Calculated properties

With DFT (r2SCAN), we obtain for KNa2NiO2 (space group P21/c) a largest on-site spin moment (sphere-integrated) of 0.83 μ_B and an energy of the most stable non-altermagnetic spin configuration with respect to the most stable altermagnetic one of -1.8 meV per magnetic atom.
With DFT (r2SCAN), we obtain for CaCoCuGe2 (space group I-4m2, #119) a largest on-site spin moment (sphere-integrated) of 1.52 μ_B.
Calculations on AuGaV (space group P21/m, #11) with DFT (r2SCAN) yield a largest on-site spin moment (sphere-integrated) of 1.59 μ_B.
With DFT (r2SCAN), we obtain for CoHfS3Tl (space group P21/m, #11) a largest on-site spin moment (sphere-integrated) of 1.72 μ_B.
With DFT (r2SCAN), we obtain for Au6HfTi2 (space group C2/m, #12) a largest on-site spin moment (sphere-integrated) of 0.68 μ_B.
With r2SCAN+U, we obtain for NaGdCoWO6 (space group P21) a largest on-site spin moment (sphere-integrated) of 6.86 μ_B and an energy of the most stable non-altermagnetic spin configuration with respect to the most stable altermagnetic one of -1.4 meV per magnetic atom.
With r2SCAN+U+rVV10, we obtain for Br6CrTi (space group C2/c, #15) a largest on-site spin moment (sphere-integrated) of 2.91 μ_B.
Calculations on Mg14MnO16Ti (space group Pmmm, #47) with r2SCAN+U yield a largest on-site spin moment (sphere-integrated) of 4.14 μ_B.
With DFT (r2SCAN), we obtain for Co2ZnGa (space group P4/mmm) a largest on-site spin moment (sphere-integrated) of 1.18 μ_B, an average spin splitting in the highest 1 eV of occupied states of 0.075 eV, a mean spin splitting ⟨ΔE_s⟩ of the empty bands (lowest 1 eV) of 0.10 eV, a maximum current spin polarization of 36 % and an energy of the most stable non-altermagnetic spin configuration with respect to the most stable altermagnetic one of 3.3 meV per magnetic atom.
With DFT (r2SCAN), we obtain for CaNiSe3Y (space group C2/m, #12) a largest on-site spin moment (sphere-integrated) of 0.84 μ_B.
With r2SCAN+U+rVV10, we obtain for Tl5FeBr8 (space group I-4) a largest on-site spin moment (sphere-integrated) of 3.89 μ_B.
Calculations on FePS3 (space group P-1, #2) with r2SCAN+rVV10 yield a largest on-site spin moment (sphere-integrated) of 3.43 μ_B. Experimentally, FePS3 (monoclinic layered, C2/m) has an ordered moment of 4.52 μB (single crystal, for Fe, 2 K, single-crystal neutron diffraction).
With DFT (r2SCAN), we obtain for GdYAg2Se4 (space group Cmm2) a largest on-site spin moment (sphere-integrated) of 6.98 μ_B.
With DFT (r2SCAN), we obtain for Fe2GeLaN (space group Cmcm, #63) a largest on-site spin moment (sphere-integrated) of 2.57 μ_B and an energy of the most stable non-altermagnetic spin configuration with respect to the most stable altermagnetic one of -97 meV per magnetic atom.
With r2SCAN+rVV10, we obtain for RePCl9 (space group P-1) a largest on-site spin moment (sphere-integrated) of 1.73 μ_B.
Calculations on GdINa2O6 (space group P21/c, #14) with DFT (r2SCAN) yield a largest on-site spin moment (sphere-integrated) of 6.84 μ_B, an average spin splitting in the highest 1 eV of occupied states of 0.015 eV, a mean spin splitting ⟨ΔE_s⟩ of the empty bands (lowest 1 eV) of 0.008 eV and an energy of the most stable non-altermagnetic spin configuration with respect to the most stable altermagnetic one of 0.0 meV per magnetic atom.
With r2SCAN+U+rVV10, we obtain for Cl9K3Mo2 (space group P63/m, #176) a largest on-site spin moment (sphere-integrated) of 2.04 μ_B and an energy of the most stable non-altermagnetic spin configuration with respect to the most stable altermagnetic one of -1.6 meV per magnetic atom.
Calculations on CrNbSe4 (space group P2/m, #10) with r2SCAN+rVV10 yield a largest on-site spin moment (sphere-integrated) of 2.70 μ_B.
With DFT (r2SCAN), we obtain for Mn4GaSiC2 (space group P-6m2) a largest on-site spin moment (sphere-integrated) of 2.22 μ_B, an average spin splitting in the highest 1 eV of occupied states of 0.025 eV, a mean spin splitting ⟨ΔE_s⟩ of the empty bands (lowest 1 eV) of 0.020 eV and a maximum current spin polarization of 0.0 %.
With DFT (r2SCAN), we obtain for BaCaLa2 (space group P4mm, #99) a largest on-site spin moment (sphere-integrated) of 0.18 μ_B.
Calculations on ilesite (MnSO4·4H2O) with r2SCAN+U+rVV10 yield a largest on-site spin moment (sphere-integrated) of 4.28 μ_B and an energy of the most stable non-altermagnetic spin configuration with respect to the most stable altermagnetic one of -0.1 meV per magnetic atom.
Calculations on CoIr5 (space group C2/m, #12) with DFT (r2SCAN) yield a largest on-site spin moment (sphere-integrated) of 2.00 μ_B.
Calculations on Sr2Fe2F10·H2O (space group Cmce, #64) with r2SCAN+U yield a largest on-site spin moment (sphere-integrated) of 4.08 μ_B, an average spin splitting in the highest 1 eV of occupied states of 0.005 eV, a mean spin splitting ⟨ΔE_s⟩ of the empty bands (lowest 1 eV) of 0.00 eV and an energy of the most stable non-altermagnetic spin configuration with respect to the most stable altermagnetic one of -0.1 meV per magnetic atom.
With r2SCAN+U, we obtain for SrMo(PO4)2 (space group P-1) a largest on-site spin moment (sphere-integrated) of 1.09 μ_B.
With DFT (r2SCAN), we obtain for Al3GaV4 (space group C2/m, #12) a largest on-site spin moment (sphere-integrated) of 1.53 μ_B.
With DFT (r2SCAN), we obtain for Al2CoMnPt2Ti2 (space group P-4m2, #115) a largest on-site spin moment (sphere-integrated) of 1.65 μ_B.
Calculations on Fe4P4Sc3 (space group Immm, #71) with DFT (r2SCAN) yield a largest on-site spin moment (sphere-integrated) of 2.21 μ_B, an average spin splitting in the highest 1 eV of occupied states of 0.075 eV, a mean spin splitting ⟨ΔE_s⟩ of the empty bands (lowest 1 eV) of 0.078 eV, a maximum current spin polarization of 22 % and an energy of the most stable non-altermagnetic spin configuration with respect to the most stable altermagnetic one of 4.1 meV per magnetic atom.
Calculations on Co2Ir5Rh4 (space group C2/m, #12) with DFT (r2SCAN) yield a largest on-site spin moment (sphere-integrated) of 2.06 μ_B.
With r2SCAN+U+rVV10, we obtain for Al2TiBr8 (space group C2/c) a largest on-site spin moment (sphere-integrated) of 1.63 μ_B.
Calculations on Ba3Pu4O12 (space group C2/m) with r2SCAN+U yield a largest on-site spin moment (sphere-integrated) of 3.49 μ_B, an average spin splitting in the highest 1 eV of occupied states of 0.038 eV and a mean spin splitting ⟨ΔE_s⟩ of the empty bands (lowest 1 eV) of 0.005 eV.
With DFT (r2SCAN), we obtain for MgTiCu4 (space group P4/mmm) a largest on-site spin moment (sphere-integrated) of 0.39 μ_B.
With DFT (r2SCAN), we obtain for NiPtRh2 (space group P4mm, #99) a largest on-site spin moment (sphere-integrated) of 0.85 μ_B.